DFT results

Within r2SCAN meta-GGA, beta-MgMoO4 (at T = 300 K) is found to have a C_V of 2.27 MJ/(m³ K).
In2PbGeTe2 (Cm, #8) (under biaxial strain of +3% in the (001) plane) was studied in r2SCAN+rVV10 (remark: doubtful: differences from other cells or methods may come from unequal k-meshes, smearings or other settings; without LO-TO splitting), where its ω_max(Γ) equals 219 cm^-1.
Within r2SCAN meta-GGA, La5Y3O12 (I212121, #24) is found to have an electron occupation of the 5d subshell per lanthanum atom of 1.2, a centre of gravity of the occupied La 5d states with respect to the top of the valence band of -1.84 eV, an electron occupation of the 4f subshell per lanthanum atom of 0.2, a centre of gravity of the occupied La 4f states with respect to the top of the valence band of -0.98 eV, an electron occupation of the 4d subshell per yttrium atom of 1.1 and a centre of gravity of the occupied Y 4d states with respect to the top of the valence band of -1.81 eV.
Within r2SCAN shifted to the HSE06 gap, EuRhF6 (P-1, #2) is found to have a calculated absorption onset energy minus bandgap of 0.00 eV, a threshold energy for direct absorption of 10 per micrometer of 2.29 eV and an α at 589 nm (direct transitions only) of 0.00 per μm.
Within r2SCAN shifted to the HSE06 gap, KBaPuO4 (I4mm, #107) is found to have a n_o(589 nm) of 1.97 and a refractive index n in the crystallographic c direction at λ = 589 nm of 2.04.
Within r2SCAN+U and HSE06, InVF3 (Pm-3m) is found to have a wavenumber of the most intense infrared band of 434 cm^-1, an absolute infrared intensity of the most intense band of 757 km/mol, an infrared intensity sum of 1445 km/mol and a maximum polar-mode LO frequency ω_LO of 499 cm^-1.
The 121Sb Mössbauer effect in Ba3Ge2Sb2 (Immm, #71) was studied in r2SCAN+rVV10, where its Sb isomer shift relative to InSb equals -0.01 mm/s, its quadrupole coupling eQV_zz at the Sb site equals -9.69 mm/s, its principal component of the electric field gradient at the antimony site equals 22.1 ×10²¹ V/m² and its η_Q(Sb) equals 0.62.
Within r2SCAN+rVV10, CuAuTa2Se5 (Pm, #6) is found to have a mean atomic volume of 22 Å³ per atom.
Within r2SCAN meta-GGA, Ho3Ni2Sn3 (Cmcm, #63) is found to have a heat of formation of -0.7 eV per atom.
The 99Ru Mössbauer effect in Ru2AlSn (P4/mmm, #123) was studied in r2SCAN meta-GGA, where its Ru isomer shift relative to Ru metal equals -0.63 mm/s, its quadrupole coupling eQV_zz at the Ru site equals -0.14 mm/s, its principal component of the electric field gradient at the ruthenium site equals -1.82 ×10²¹ V/m² and its η_Q(Ru) equals 0.19.
A (001) slab of tetragonal LaBiOS2 (S-terminated, with Bi beneath, from the bulk band edges) was studied in r2SCAN+rVV10, where its surface ionization potential (IP) equals 5.3 eV.
Within r2SCAN meta-GGA, MgMnGa2 (P4/mmm, #123) is found to have a calculated VBM–CBM gap of 0.0 eV.
Zr2Rh5InB2 (P4/mbm) was studied in r2SCAN meta-GGA, where its Rh–B nearest-neighbor distance equals 2.21 Å, its Zr–B nearest-neighbor distance equals 2.67 Å and its Rh–In nearest-neighbor distance equals 2.73 Å.
Conduction electrons in half-Heusler YNiSb was studied in HSE06 + SOC, where its Seebeck coefficient at 900 K and a carrier concentration of 1e+18 cm⁻³ equals -1 μV K⁻¹, its Seebeck coefficient at 900 K and a carrier concentration of 1e+19 cm⁻³ equals -132 μV K⁻¹, its Seebeck coefficient at 900 K and a carrier concentration of 1e+20 cm⁻³ equals -296 μV K⁻¹ and its Seebeck coefficient at 900 K and a carrier concentration of 1e+21 cm⁻³ equals -127 μV K⁻¹.
Within r2SCAN meta-GGA, Sr2Rh4CuSb3 (P-4m2, #115) is found to have a mean atomic volume of 21 Å³ per atom.
Ni2CuAl (Cmmm, #65) was studied in r2SCAN meta-GGA, where its DOS at the Fermi level equals 0.36 per eV per atom.
Experimentally, H2O (I41/amd) has a highest zone-centre phonon of 3477 cm⁻¹ (powder, 100 K, Raman scattering). Within r2SCAN+rVV10, H2O (Cmc21, #36) (remark: without LO-TO splitting) is found to have an ω_max(Γ) of 3393 cm^-1.
Within r2SCAN with HSE06 band edges, N on B's site in Sr2CaBN3 (P4/mmm) (remark: further charges may be stable) is found to have an ε(0/-) − E_v of 1.39 eV and an E_c − ε(0/-) of 0.31 eV.
Within HSE06 hybrid DFT, a (0001) slab of WSeS (P-3m1, #164) (S-terminated, with W beneath, from the bulk band edges) is found to have a conduction band minimum below the vacuum level of 4.2 eV.
Within r2SCAN+rVV10, Tl3Sr2US6 (C2/m) is found to have a 46 component of the elastic stiffness tensor in Voigt notation of 9.5 GPa.
Within r2SCAN meta-GGA, Mg2BiS (R-3m) is found to have a 450 nm reflectance of 39 %, a 550 nm reflectance of 47 %, a 633 nm reflectance of 44 % and a 650 nm reflectance of 43 %.
Within r2SCAN+DMFT at 600 K with a fixed double counting, paramagnetic, with an assumed rate for phonons, CoNi3 (P-6m2, #187) (double counting: fixed, bands: r2scan, kelvin: 600) is found to have an electrical resistivity at 600 K from dynamical mean-field theory of 37 micro-ohm cm and a thermoelectric power calculated within DMFT at 600 K of 0.0 μV K⁻¹.
Within r2SCAN + SOC, Hf6FeAl2 (P-62m) is found to have a Fe orbital moment for magnetization along the c axis of 0.030 Bohr magnetons and an orbital magnetic moment of iron with spins along [210] of 0.024 Bohr magnetons.
Within r2SCAN meta-GGA, Mg6PtAu2 (Immm, #71) is found to have a 44 component of the elastic stiffness tensor in Voigt notation of 13.7 GPa, a 55 component of the elastic stiffness tensor in Voigt notation of 21.2 GPa and a 66 component of the elastic stiffness tensor in Voigt notation of 14.2 GPa.